First-principles data

Formula & Symmetry & Case & experimental value & Method & Result \\
\hline
Sr₆MgAg & No. 139 & - & - & r2SCAN meta-GGA & V/N 44.5 Å3/atom \\
SnSiF₆(111) surface & No. 225 & half a plane of Sn termination above 3 F & - & r2SCAN meta-GGA & outward relaxation of surface Sn atoms relative to the slab center -1.43 Å \\
Sr₂CuAgP₂ & No. 187 & - & - & r2SCAN meta-GGA & mean Sr Bader volume 18.5 Å3; mean Cu Bader volume 18.0 Å3; mean Ag Bader volume 22.0 Å3; mean P Bader volume 27.9 Å3 \\
In4Se3S2 & C2/m & - & - & r2SCAN+SOC & density of states N(E) averaged over approximately E_F ± 0.4 eV 0.234 states/eV per atom \\
Er(SeO₃)Cl & No. 62 & at 600 K & - & r2SCAN meta-GGA & lattice thermal conductivity κ_L of an individual 100 nm crystallite along the a axis 0.60 W/(m·K); b-axis lattice thermal conductivity of a single 100 nm grain 1.7 W/(m·K); intragrain lattice thermal conductivity along c for a grain size of 100 nm 1.1 W/(m·K) \\
CuAlTe₂ & No. 31 & - & - & DFT (PBEsol) & E_f -0.23 eV atom⁻¹ \\
CsOsBr₆ & No. 166 & at 4 GPa & - & N12-SX & magnetic moment per atom 0.37 μB per atom \\
MgNi₂F₆ & No. 162 & - & - & r2SCAN+U & Mg RMS displacement per axis at 0 K 0.050 Å; Ni RMS displacement per axis at 0 K 0.040 Å; F RMS displacement per axis at 0 K 0.058 Å \\
Cr₂Ge₃O₁₀ & No. 8 & - & - & r2SCAN+rVV10 & E_f -2.02 eV atom⁻¹ \\
Sc₄RuAl & No. 15 & - & - & r2SCAN meta-GGA & resistivity × MFP, worst axis 26.4 ×10⁻¹⁶ Ω m² \\
WB₂ & No. 166 & - & WB2 (P6/mmm): volume 8.03 Å³/atom (diffraction) & PET-OMAD-S (machine-learned potential) & V/N 9.4 Å3/atom \\
Mg₃N₂ & No. 194 & S_N (5-fold site), 1 in 28 & - & r2SCAN meta-GGA & a 3.487 Å; lattice parameter c 12.24 Å; average distance from the dopant site to its 5 nearest neighbors 2.337 Å; ΔV/V (per-atom volumes) 3.004 % \\